Compound	Symmetry	Case	Method	Remark	Result	experimental value
YSc5Zn4	P4/mmm	-	r²SCAN	-	orbital-resolved DOS at EF for Y 4d (eV⁻¹ per Y atom) 1.43; orbital-resolved DOS at EF for Sc 3d (eV⁻¹ per Sc atom) 1.16; orbital-resolved DOS at EF for Zn 3d (eV⁻¹ per Zn atom) 0.019	-
Na2ZnF4	I4/mmm	-	PET-MAD-S 1.6 (machine-learned potential)	-	cell volume per atom 13.1 Å³ per atom	-
luzonite (Cu3AsS4)	-	(100) plane strained biaxially by -1.2%	r²SCAN	-	elastic strain energy 1.732 meV/atom; average in-plane normal stress (+ tensile, − compressive) -1.211 GPa	-
Sc2Se3	C2/m	H in an interstitial position (H_i), under the most favorable growth conditions for the defect	r2SCAN with HSE06 band edges	-	formation energy at the VBM for charge state +1 0.69 eV; formation energy at the VBM for charge state -1 3.06 eV	-
TaCrSi	P-62m	-	r²SCAN	-	average QTAIM atomic volume of Ta 14.0 Å3; average QTAIM atomic volume of Cr 11.5 Å3; average QTAIM atomic volume of Si 15.7 Å3	-
Cd2Zn4SeS5	P1	-	GGA-PBEsol	-	minimum optical phonon frequency ω_min at the Γ point (imaginary modes negative) 50.54 cm^-1; average ε∞ 6.439; long-wavelength refractive index n∞ averaged over polarisation directions 2.538	-
ZrP2O6H2	P-3m1	(0001) plane strained biaxially by +1.6%	HSE06+D3	doubtful: two programs disagree under rev-vdW-DF2	c-axis lattice parameter 5.381 Å	unstrained ZrP2O6H2 (P-3m1): a = 5.418, c = 5.579 Å (diffraction)
AgNb2S4	P3m1	-	r2SCAN+rVV10	-	Bader partial charge averaged over Ag sites 0.42 e; Bader partial charge averaged over Nb sites 1.64 e; Bader partial charge averaged over S sites -0.92 e	-
tetragonal ErOCl	-	-	DFT-LDA	-	maximum spin magnetic moment on a single atom 2.796 μB	-
HfCoAl2 (001)	Cmcm	film thickness 6.6 Å	HSE	doubtful: it includes the strain energy of another functional's geometry	surface energy γ 2.29 J m-2	-
CaCu2S2	P-3m1	P on the S site (P_S)	r2SCAN with HSE06 band edges	-	charge-state transition level (-/0) referenced to the VBM 0.18 eV; charge-state transition level (-/0) under the CBM 2.24 eV	-
TiNbGe2As2	P4mm	-	DFT-LDA	-	cell volume per atom 16.2 Å³ per atom	-